DFT results

r2SCAN meta-GGA run on La9Ga4 (space group I4/m) finished: G = 15.4 GPa, Young's modulus = 41.0 GPa, Poisson ratio = 0.33, density = 6.34 g/cc, bulk modulus of elasticity = 39.5 GPa, AU = 2.7
r2SCAN+rVV10 run on La6RuTe5 (space group No. 12) finished: incompressibility = 50 GPa
r2SCAN meta-GGA run on RhSn2 (1 0 0) surface (space group No. 140), Sn termination above Rh finished: out-of-plane displacement of outer tin atoms (positive away from the slab centre) = 0.01 Å
r2SCAN meta-GGA run on MnSe (space group P63/mmc) (remark: not the ground state; doubtful: it relaxed to a cell whose proportions differ from the given one's by over 8%) finished: E_form = -0.8 eV/atom; vs experimental value: MnSe (α, Fm-3m): formation enthalpy = -177.9 kJ/mol, or -0.9219 eV/atom (298.15 K, evaluated from high-temperature and solubility data)
r2SCAN+SOC run on BaCl2·H2O (space group No. 62), holes finished: S (900 K, doping 1e+18 cm⁻³) = 786 μV K⁻¹, S (900 K, doping 1e+19 cm⁻³) = 588 μV K⁻¹, S (900 K, doping 1e+20 cm⁻³) = 391 μV K⁻¹, S (900 K, doping 1e+21 cm⁻³) = 202 μV K⁻¹
r2SCAN meta-GGA run on Hf2ZrZn (space group No. 99) finished: imaginary part of the dielectric constant due to interband transitions at 3 eV = 13, imaginary part of the dielectric constant due to interband transitions at 5 eV = 8.8
r2SCAN+SOC run on VFeRuIr (space group Pmmm) finished: orbital moment μL of Fe for b-axis magnetisation = 0.055 μ_B
r2SCAN meta-GGA run on La2Co3RhAs4 (space group No. 115) finished: net magnetization = 0.0 μB/atom
r2SCAN meta-GGA run on Sc6AsS5 (1 3 1) surface (space group No. 12) finished: γ_surf = 0.7 J m-2
r2SCAN meta-GGA run on Ta2Si (space group I4/mcm) finished: D(EF) with spin-orbit interaction = 0.37 per eV per atom, cohesive energy with SOC = 7.19 eV/atom
r2SCAN meta-GGA run on ScMnZn4 (space group No. 216) finished: lightness in the CIE L*a*b* color space = 80, CIELAB a* = 4, colour coordinate b* = 5, C* value in CIELAB color space = 6
r2SCAN meta-GGA run on FeSi-type PtAl finished: incompressibility = 204 GPa
r2SCAN+rVV10 run on P6/mmm TaB2(10-12)/F-43m BP(100) stack, fit 2 finished: shortest film–substrate distance = 1.96 Å, interface dipole = -0.618 eV
PBEsol+U run on TaVO4 (space group I41md) finished: static relative permittivity = 42
r2SCAN+D3(BJ) run on SiP (space group No. 166), under biaxial strain of -1% in the (0001) plane finished: strain-induced change in total energy = 2.838 meV/atom, avg. in-plane stress (+ = tension) = -2.251 GPa
r2SCAN meta-GGA run on Cs2MgU3O12 (space group No. 166) finished: NN U–O separation = 1.90 Å, NN Mg–O separation = 2.07 Å, NN Cs–O separation = 3.34 Å
r2SCAN+U run on BiNiCrO5 (space group P-1) finished: effective density of states in the valence band at room temperature = 1.7e+20 cm⁻³, spacing between the uppermost valence band and the next one of like spin = 0.04 eV, splitting between the highest spin-up and highest spin-down valence states = 1.15 eV
r2SCAN meta-GGA run on Ti2Ni9Pt (space group P4/mmm) finished: incompressibility = 216 GPa
r2SCAN meta-GGA run on CaMoO4 (space group C2/m) finished: electron Fröhlich coupling constant = 4.74, electron-polaron binding energy Eb = 288 meV, electron polaron mass = 8.3 mₑ, valence-band Fröhlich constant = 12.8, average LO phonon energy = 57 meV
r2SCAN meta-GGA run on HfRhPt4 (space group No. 12) finished: real part of the dielectric function at 633 nm = -10, imaginary part of the dielectric function at 633 nm = 24
r2SCAN meta-GGA run on Pa2VO6 (space group No. 58) finished: ⟨μ_spin(V)⟩ including induced moments = 3 μ_B
r2SCAN meta-GGA run on YPdIn5 (space group P4/mmm) finished: imaginary part of the dielectric constant due to interband transitions at 0.5 eV = 42, imaginary part of the dielectric constant due to interband transitions at 0.75 eV = 32, imaginary part of the dielectric constant due to interband transitions at 1 eV = 31, imaginary part of the dielectric constant due to interband transitions at 1.25 eV = 30, imaginary part of the dielectric constant due to interband transitions at 1.5 eV = 30, imaginary part of the dielectric constant due to interband transitions at 2 eV = 28
r2SCAN meta-GGA run on Mg5Rh2Au (space group Pbam) finished: computed fundamental gap including spin–orbit effects = 0.00 eV
r2SCAN meta-GGA run on ordered Mg1.5Hg1.5Pd (space group No. 189) finished: plasma energy ħω_p = 5.70 eV, Fermi-surface rms average of vF = 9.95 ×10⁵ m/s, bulk resistivity × electron mean free path = 16.3 ×10⁻¹⁶ Ω m², lowest Drude plasma frequency = 5.63 eV, largest intraband plasma frequency = 5.73 eV, resistivity–mean free path product along the best axis = 15.2 ×10⁻¹⁶ Ω m²
r2SCAN+rVV10 run on Tl6Ti2O6S (space group No. 12) finished: density = 7.34 g/cc, energy above the convex hull of competing phases = 23 meV/atom, cohesive energy of the solid = 4.68 eV/atom
r2SCAN meta-GGA run on Ca5Rh2Au2 (space group No. 64) finished: real part of the dielectric function at 633 nm = -2.6, imaginary part of the dielectric function at 633 nm = 14
r2SCAN meta-GGA run on Sc10Ga3Bi3 (space group No. 189) finished: G = 52.5 GPa, Young's modulus = 128 GPa, Poisson ratio = 0.22, density = 5.90 g/cc, bulk modulus of elasticity = 74.1 GPa, AU = 0.07
r2SCAN+SOC run on AuAlSe2 (space group No. 84), holes finished: maximum PF/τ at room temperature = 7.8 ×10¹⁰ W/(m K² s), maximum PF/τ at 600 K = 18 ×10¹⁰ W/(m K² s), maximum PF/τ at 900 K = 26 ×10¹⁰ W/(m K² s)
r2SCAN meta-GGA run on Y3Cu9Al2 (space group Immm) finished: incompressibility = 106 GPa
r2SCAN meta-GGA run on ordered Mg0.75Hg0.25 (space group No. 194) finished: mean atomic volume = 22 Å3/atom; vs experimental value: volume = 22.16 Å³/atom (diffraction)
r2SCAN meta-GGA run on NbNiRuGa (space group No. 119), Ru-99 Moessbauer spectrometry finished: Ru isomer shift relative to Ru metal = -0.22 mm/s, e²qQ for Ru = -0.27 mm/s, electric field gradient Vzz at Ru = -3.49 ×10²¹ V/m², EFG asymmetry parameter η at the Ru site = 0.00
r2SCAN+rVV10 run on CdI2 on MoS2 finished: binding energy per unit area = 12.91 meV Å⁻², interlayer distance = 3.608 Å, interface dipole = -0.101 eV